First-principles data

Task: estimate the a Pourbaix diagram (r²SCAN, with tabulated energies of ions and oxides) result for Ba16TiOsW6O40 (Cm, no. 8) (pH: 7).
Answer: ΔG_pbx (pH 7, 1.23 V) 0.26 eV per atom, atomic fraction lost to dissolution or gas evolution at pH 7 and 1.23 V (excluding O and H) 96 % and volume ratio of oxygen-containing solid products to the parent phase at pH 7 and 1.23 V 0.0

Q: What does a Pourbaix diagram (r²SCAN+rVV10, with tabulated energies of ions and oxides) give for kolbeckite (ScPO4·2H2O) (pH: 7)?
A: The ΔG_pbx (pH 7, 1.23 V) is 0.00 eV per atom, the atomic fraction lost to dissolution or gas evolution at pH 7 and 1.23 V (excluding O and H) is 0.00 % and the volume ratio of oxygen-containing solid products to the parent phase at pH 7 and 1.23 V is 0.0.